DFT results

compound; space group; case; method; remark; result; lab value
ZrTa2WC4; C2/m; -; r2SCAN+D3(BJ)+SOC; -; density of states within about 0.2 eV of the Fermi level 0.353 states/eV per atom; -
Ge(100) (Fd-3m) on a MgB7(010) (Imma) substrate; -; -; r2SCAN+rVV10; -; "work of separation 2.15 J/m²; shortest distance across 2.09 Å; interface dipole 0.950 eV"; -
SmScO3; Pnma; -; r2SCANh; 4f levels left out; theoretical least direct gap 5.95 eV; SmScO3 (Pnma): optical gap = 5.55 eV (from extrapolating the direct absorption edge, at an unstated temperature, by spectroscopic ellipsometry, on a film)
LiSc2TaO6; R3; neutral Sc-site vacancy (site 2 of 2), supercell of 70 atoms; r2SCAN+D3(BJ)-ATM; -; "theoretical widest gap near the Fermi level 3.527 eV; theoretical gap between filled and empty levels 0.711 eV"; -
Ta13W3; Amm2; -; r²SCAN; -; "absorption of a small sphere in water (400 to 700 nm) 15 μm²/μm³; absorption of a small sphere in water (700 to 1350 nm) 5.8 μm²/μm³"; -
K2Ag2GeS4; Fddd; -; r²SCAN; -; "mean on site force constant (K) 25 N/m; mean on site force constant (Ag) 75 N/m; mean on site force constant (Ge) 255 N/m; mean on site force constant (S) 120 N/m"; -
Zn(0001) (P63/mmc) on a Ni5Ge3(100) (C2) substrate; -; -; r2SCAN+rVV10; -; "work of separation 2.58 J/m²; shortest distance across 2.37 Å; contact potential -0.60 eV"; -
Hg2As3Br; C2/c; temp. 600 K; r2SCAN+rVV10; -; "lattice thermal conductivity within one 100 nm grain (a) 0.54 W/(m K); lattice thermal conductivity within one 100 nm grain (b) 0.44 W/(m K); lattice thermal conductivity within one 100 nm grain (c) 0.40 W/(m K)"; -
Zn3InAlO6; R3m; -; r²SCAN; signs depend on the cell's orientation; "electrons' part of the Pockels coefficient (r33) 0.69 pm/V; electrons' part of the Pockels coefficient (r22) 0.02 pm/V; electrons' part of the Pockels coefficient (r13) 0.04 pm/V; electrons' part of the Pockels coefficient (r51) 0.04 pm/V"; -
C3H14FGe2InN2O7; P-1; -; r2SCAN+rVV10 shifted to the HSE06 gap; -; "refractive index at 589 nm (at 32° from b) 1.62; refractive index at 589 nm (at 25° from c) 1.63; refractive index at 589 nm (at 31° from a) 1.64"; -
C7H6Br2N4Zn; P21/c; -; r2SCAN+rVV10; -; "shear modulus 7.2 GPa; Young's modulus 18.8 GPa; Poisson ratio 0.31; density 2.44 g/cm³; hydrostatic bulk modulus 14.6 GPa; universal anisotropy index 3.3"; -
cubic perovskite BaMoO3; -; -; Meep, on r2SCAN; -; "contrast of the mask's dense lines 100 %; mask's difference in best focus between two pitches 15.8 nm"; -
Sr(0001) (P63/mmc) on a HgIn(01-12) (R-3m) substrate; -; -; r2SCAN+rVV10; -; "work of separation 1.54 J/m²; shortest distance across 3.17 Å; contact potential -1.21 eV"; -
Au2Ga2Sn; P63/mmc; (10-11) surface, ending in Ga over GaSn; r²SCAN; -; outer atoms move out from slab middle (Ga) -0.03 Å; -
SrBe2N2; I4/mcm; S substituting for N, in the growth limit that most favours this defect; r2SCAN with HSE06 band edges; -; "formation energy with Fermi level at valence band top (charge +1) 0.97 eV; formation energy with Fermi level at valence band top (charge 0) 3.99 eV"; -
Cs4AgBr2Cl; P2/m; -; r2SCAN+rVV10 shifted to the HSE06 gap; -; "refractive index at long wavelengths 1.80; electronic permittivity 3.22; refractive index at 589 nm 1.94; birefringence at long wavelengths 0.020; birefringence at 589 nm 0.086; onset of direct absorption at 1 per μm 2.71 eV"; -
InBF4; Pnma; -; r²SCAN; -; "rms displacement at 298 K (In, a) 0.205 Å; rms displacement at 298 K (In, b) 0.235 Å; rms displacement at 298 K (In, c) 0.228 Å; rms displacement at 298 K (B, a) 0.208 Å; rms displacement at 298 K (B, b) 0.202 Å; rms displacement at 298 K (B, c) 0.203 Å"; -
C17H16O2; P21; -; r2SCAN+rVV10; -; "electron mass (along a) 5.1 m_e; electron mass (along b) 36 m_e"; -
NbWCo8; P4/m; -; r²SCAN; -; "reflectance at 589 nm 57.98 %; refractive index at 589 nm 4.414; extinction coefficient at 589 nm 3.565; refractive index at 193 nm 0.943; extinction coefficient at 193 nm 2.233"; -
Pt3Sn2Sb; Cmcm; -; r²SCAN; -; states at the Fermi level 0.39 per eV per atom; -
SnC (tin carbide); Imm2; -; PET-MAD-S 1.6 (machine-learned potential); -; lowest optical phonon at the zone centre (negative if imaginary) 116.9 cm⁻¹; -
Y2(CN2)3 (yttrium carbodiimide); C2/m; (100) surface plane, terminated by N over C, from the bulk band edges; HSE06; -; surface electron affinity 2.73 eV; -
BaHfN2; P4/nmm; -; LDA; doubtful; mean electron effective mass 0.28 m_e; -
KNaWCl6; P-31c; -; r2SCAN+U+rVV10; -; Curie Weiss temperature -0.17 K; -
Ni2AuZn; P4/mmm; -; HISS; doubtful: the cell isn't fully relaxed; net magnetic moment 0.50 μB/atom; -
ZrNbSe4; C2/m; -; r2SCAN+rVV10; -; "reflectance (450 nm) 24 %; reflectance (550 nm) 34 %; reflectance (633 nm) 39 %; reflectance (650 nm) 40 %"; -
SrCo2(PO4)2; P-1; -; r2SCAN+U; -; "rms displacement along one axis at 298 K (Sr) 0.092 Å; rms displacement along one axis at 298 K (Co) 0.095 Å; rms displacement along one axis at 298 K (P) 0.083 Å; rms displacement along one axis at 298 K (O) 0.110 Å"; -
ZrTi2; P6/mmm; (20-21) surface plane; r²SCAN; -; work function 3.20 eV; -
HfZr2Ni3PdAs4; Pm; -; r²SCAN; -; "plasma frequency 1.01 eV; rms Fermi velocity 2.36 ×10⁵ m/s; resistivity times mean free path 122 ×10⁻¹⁶ Ω m²; lowest plasma frequency 0.80 eV; highest plasma frequency 1.19 eV; resistivity times mean free path along best axis 89.5 ×10⁻¹⁶ Ω m²"; -
LiNb3O8 (lithium triniobate); Cm; -; r²SCAN; -; "mean electronic relative permittivity 4.518; long-wavelength refractive index (mean over directions) 2.126"; -
Cu2MgI4; P-42m; -; r2SCAN+rVV10; -; "mean Bader basin volume (Cu) 16.8 Å³; mean Bader basin volume (Mg) 7.2 Å³; mean Bader basin volume (I) 45.3 Å³"; -
I4/mmm TiAl3(001) on R-3m Sb2Te3(0001); -; -; r2SCAN+rVV10; -; "shortest distance across 2.69 Å; interface dipole 0.13 eV"; -